Computed values

crystal  space group  case  theory  remark  result  measured
Pd4PtCu7  P-3m1  -  r2SCAN  -  theoretical band gap 0.00 eV  -
NaPuW2O8  I-4  -  r2SCAN  -  magnetisation 0.36 T  -
K3Ta3O6(BO3)2  P-62m  conduction electrons  r2SCAN with spin–orbit coupling  -  Seebeck coefficient at 300 K (doping 1e+18 per cm³) -440 μV/K; Seebeck coefficient at 300 K (doping 1e+19 per cm³) -248 μV/K; Seebeck coefficient at 300 K (doping 1e+20 per cm³) -96 μV/K; Seebeck coefficient at 300 K (doping 1e+21 per cm³) -33 μV/K  -
MgPtP  Pmc21  -  r2SCAN  -  electrons per atom (filled shells, Pt 5d) 8.9; band centre from the Fermi level (filled shells, Pt 5d) -4.54 eV; electrons per atom (filled shells, P 3p) 4.2; band centre from the Fermi level (filled shells, P 3p) -4.62 eV  -
RhPt3Ge4  Pm  -  r2SCAN  -  elastic constant (C11) 263 GPa; elastic constant (C12) 145 GPa; elastic constant (C13) 118 GPa; elastic constant (C22) 226 GPa; elastic constant (C23) 128 GPa; elastic constant (C33) 245 GPa  -
MnFeIr2Co2Pb2  P-4m2  -  r2SCAN  -  formation energy 0.13 eV per atom  -
Li3BaCuTe3  Pmm2  -  r2SCAN+rVV10  -  volume 25.0 Å³ per atom  -
LiScI4  C2/m  -  r2SCAN+D3(BJ)  -  volume 34.2 Å³ per atom  -
orthorhombic GdFeO3  -  -  r2SCAN+D3  -  lattice constant a 5.602 Å; lattice constant b 7.634 Å; lattice constant c 5.317 Å  a = 5.608, b = 7.668, c = 5.349 Å (powder XRD, on the paper's own axes)
Y3ScS6  P21/m  -  r2SCAN  -  highest phonon frequency 383 cm-1; highest longitudinal phonon frequency at gamma 383 cm-1; mean phonon frequency 205 cm-1; Debye temperature of the mean phonon frequency 392 K; widest phonon gap 0 cm-1; zero point energy 38.1 meV/atom  -
TaFeRhIr  I-4m2  -  r2SCAN with spin–orbit coupling  -  orbital moments (spins along c, Fe) 0.083 μB; orbital moments (spins along a, Fe) 0.061 μB  -
CuMoTeO6  P21212  -  r2SCAN with spin–orbit coupling  -  orbital moments (spins along c, Cu) 0.034 μB; orbital moments (spins along a, Cu) 0.052 μB  -
orthorhombic Te2SO7(010) with an orthorhombic FeSe2(010) overlayer  -  -  r2SCAN+rVV10  -  work of separation 0.28 J/m²; shortest distance across 2.12 Å; interface dipole 0.21 eV  -
Sc2MgNi2  Immm  -  r2SCAN  -  interband ε2 (3 eV) 14; interband ε2 (5 eV) 5.9  -
C4H5N3O2  P1  -  EV93  doubtful  electron effective mass 3.34 electron masses  -
NbMo3S7Se  P3m1  -  rVV10  -  formation energy -0.96 eV per atom  -
Ca8Rh4B  Fd-3m  -  r2SCAN  -  formation energy -0.36 eV per atom  -
ordered Ge0.25Si0.75O2  P3221  O_i center  HSE06  -  transition level above valence band (+1/0) 1.34 eV; transition level below conduction band (+1/0) 5.63 eV; transition level above valence band (0/-1) 3.83 eV; transition level below conduction band (0/-1) 3.14 eV; transition level above valence band (-1/-2) 4.59 eV; transition level below conduction band (-1/-2) 2.38 eV  -
Nd3Si2S8Br  C2/c  -  r2SCAN  -  bulk modulus 52 GPa  -
La2Pt4GaGe3  P-4m2  -  r2SCAN  -  absorption of a small sphere in water (400 to 700 nm) 22 μm²/μm³; absorption of a small sphere in water (700 to 1350 nm) 6.6 μm²/μm³  -
La16TcO16Se3S8  Cm  -  r2SCAN  -  magnetic moment 0.00 μB per atom  -
ordered ScTa0.5Nb0.5O4  P-1  -  r2SCAN  doubtful: the cell and its end members may not have kept one structure  energy of mixing from ScTaO4 and ScNbO4 in the P21/c structure 0.148 meV/atom  -
MgMnIn4Se8  R3m  -  r2SCAN+rVV10  -  mean phonon frequency (Mg) 239 cm-1; mean phonon frequency (Mn) 139 cm-1; mean phonon frequency (In) 112 cm-1; mean phonon frequency (Se) 140 cm-1  -
CuSiP2  I-42d  -  r2SCAN  -  permittivity at 633 nm (ε1) -0.40; permittivity at 633 nm (ε2) 2.9  -